Q: What does r²SCAN+rVV10 give for amorphous tin zinc indium gallium oxide (Zn/(Sn+Zn+In+Ga) = 0.18, In/(Sn+Zn+In+Ga) = 0.14, Ga/(Sn+Zn+In+Ga) = 0.05) (remark: a learned potential made the glass)?
A: The mass density ρm is 6.445 g/cm³, the modulus of elasticity in tension is 115 GPa, the mean coordination of the cations is 5.52, the average nearest-neighbor bond length is 2.063 Å and the energy of formation from the elements is -1.74 eV/atom.

Q: What does HSE give for zircon-type ScVO4 (I41/amd) (at 6 GPa) (remark: without LO-TO splitting)?
A: The highest Γ-point phonon frequency is 994 cm⁻¹.
Experiment gives ScVO4 (I41/amd) at ambient pressure a highest zone-centre phonon of 914.2 cm⁻¹ (powder, Raman).

Task: estimate the r²SCAN result for TiIrPdAl (I-4m2).
Answer: real relative permittivity (n² − k²) at 633 nm 8.8 and imaginary part of the dielectric function at 633 nm 22

Q: What does r²SCAN give for NbVCrFe (F-43m)?
A: The lightness in the CIE L*a*b* color space is 80, the CIELAB red-green coordinate a* is 1, the b* (CIELAB color) is 3 and the chroma (C*ab) is 3.

Task: estimate the r²SCAN+rVV10 result for In₃Bi (I4/mmm).
Answer: unscreened plasma frequency 8.10 eV, RMS Fermi velocity 12.8 ×10⁵ m/s, ρ0 × λ 10.1 ×10⁻¹⁶ Ω m², minimum plasma frequency 7.45 eV, maximum plasma energy ħω_p 9.26 eV and electrical resistivity times electron mean free path (ρ·λ) for transport along the best axis 8.02 ×10⁻¹⁶ Ω m²

Task: estimate the r²SCAN result for Gd₃WO₆(BO₃) (P6₃).
Answer: bulk elastic modulus 134 GPa

Q: What does r²SCAN give for ZrTaMoIr (F-43m)?
A: The real relative permittivity (n² − k²) at 633 nm is 10 and the imaginary part of the dielectric function at 633 nm is 29.

Q: What does GGA-PBEsol give for RbKSe₅ (Cm) (remark: without LO-TO splitting)?
A: The highest Γ-point phonon frequency is 242 cm⁻¹.

Task: estimate the r²SCAN result for CaLaRhPt (Amm2) (keeping the CaLaRhNi lattice).
Answer: min. optical phonon freq. at Γ (imag. as negative) 69.26 cm⁻¹

Q: What does r²SCAN give for LiGaRh₄O₈ (F-43m)?
A: The ε_inf is 6.56, the ionic dielectric constant is 3.41, the real part of the refractive index is 2.56, the refractive index anisotropy (Δn) is 0.000, the sub-bandgap reflectance is 0.192 and the αe is 23.6 Å³ per formula unit.

Task: estimate the HSE result for L12 Al₃Y.
Answer: electronic density of states near the Fermi level (within about 0.2 eV) 0.262 states/eV per atom and average band velocity magnitude at EF 9.225 10⁵ m/s

Q: What does r²SCAN give for Hf₈Rh₃Ag (P4/mmm)?
A: The calculated Eg (with SOC) is 0.00 eV.

Q: What does r²SCAN with HSE06 band edges give for a fluorine dopant on an oxygen site (FO) in BaZr(BO₃)₂ (R-3)?
A: The transition level (1+/1−) above Ev is 4.75 eV and the transition level (1+/1−) below Ec is 1.31 eV.

Task: estimate the r²SCAN + SOC result for CuPt-type InGaP₂.
Answer: intrinsic carrier conc. (T = 600 K) 4.7e+14 cm^-3 and intrinsic carrier conc. (T = 900 K) 3.2e+16 cm^-3

Q: What does PET-MAD-S 1.6 (machine-learned potential) give for Sr2CuO3 (Immm) (-2% uniaxial strain along [001])?
A: The E(ε) − E(0) is 3.148 meV atom⁻¹ and the stress along the uniaxial loading direction (positive for tension) is -3.589 GPa.

Q: What does optB88-vdW give for Nb₆AgPd₃ (Amm2)?
A: The electronic density of states near the Fermi level (within about 0.2 eV) is 0.769 states/eV per atom.

Task: estimate the r²SCAN+U result for PbFe₃(CO₃)₄ (C2).
Answer: average QTAIM atomic volume of Pb 19.8 Å^3, average QTAIM atomic volume of Fe 9.9 Å^3, average QTAIM atomic volume of C 3.0 Å^3 and average QTAIM atomic volume of O 13.3 Å^3

Q: What does r²SCAN+rVV10 give for tetragonal ZnF₂ (110) covered by hexagonal WN (10-10)?
A: The d_min (film–substrate) is 2.07 Å and the interface dipole Δ is -0.586 eV.

Q: What does PBEsol+DMFT give for PrNiO3 (R-3c)?
A: The largest local d moment surviving at long times in the paramagnet is 0.599 μ_B, the largest instantaneous d-electron local moment is 1.360 μ_B and the mass enhancement m*/m is 2.694.

Task: estimate the PET-MAD-S 1.6 (machine-learned potential) result for Sr4Ag4AsPBi2 (P3m1) (1 + 1 superlattice).
Answer: bulk elastic modulus 44 GPa

Q: What does r²SCAN give for the (1-10) surface plane of La₈LuSc₇SbAsSe₁₂S₈Br₂ (P1)?
A: The surface energy σ is 0.6 J m⁻².

Q: What does r²SCAN give for Sc₃GeN (Cmcm)?
A: The EPC constant λ is 0.31, the proportion of the total e-ph coupling strength λ carried by the three lowest-lying branches is 24 %, the superconducting critical temperature Tc is 0.00 K, the anisotropic superconducting transition temperature is 0.14 K, the phonon-enhanced Sommerfeld coefficient is 8.0 mJ/(K² mol of formula units) and the density of states at the Fermi level for both spins is 0.52 per eV per atom.

Q: What does r²SCAN give for AgMnTaS4 (Imma)?
A: The shear modulus is 19.5 GPa, the modulus of elasticity in tension is 53.6 GPa, the Poisson's ratio σ is 0.37, the mass per unit volume is 5.46 g/cm³, the K is 68.9 GPa and the universal anisotropy is 1.7.

Task: estimate the r²SCAN+U result for MgTi₂O₄ (P1).
Answer: hole mass parallel to the c-axis 3.5 m₀

Task: estimate the r²SCAN result for YMg5Au6 (P2/m).
Answer: electronic density of states at the Fermi level N(EF) 0.32 per eV per atom

Task: estimate the r²SCAN result for PdBi₂ (I4/mcm).
Answer: calculated E_gap 0.0 eV
Experiment gives PdBi2 (C2/m) a band gap of 0 eV (a metal, no gap).

Task: estimate the r²SCAN result for a neutral As-on-Cu antisite in CuIn3As2Se2 (P-4m2) (32-atom cell).
Answer: calculated highest occupied to lowest unoccupied eigenvalue gap 0.000 eV

Task: estimate the TASK result for K2CuIrH6 (P-3m1) (remark: doubtful).
Answer: direction-averaged hole mass mh (harmonic mean) 2.937 m₀

Q: What does r²SCAN give for the (001) surface plane of Fe₁₅Ge (Cmmm) (Fe₃Ge-terminated, with 4 Fe beneath)?
A: The work function φ is 4.5 eV.

Q: What does r²SCAN give for the (010) surface plane of Nb₅TiC₆ (C2/m) (9.4 Å thick film)?
A: The work function φ is 3.7 eV.

Q: What does HSE give for an iridium-site vacancy (VIr) in Y₃IrO₆ (R-3) (3a site at (0, 0, 0))?
A: The triple acceptor level (2−/3−) above Ev is 1.06 eV and the triple acceptor level (2−/3−) below Ec is 2.79 eV.

Task: estimate the PET-MAD-S 1.6+D3(BJ) (machine-learned potential) result for a nanosheet of Sc₂CF₂ (P-3m1) (2-layer slab).
Answer: cleaving energy 0.6 J m⁻²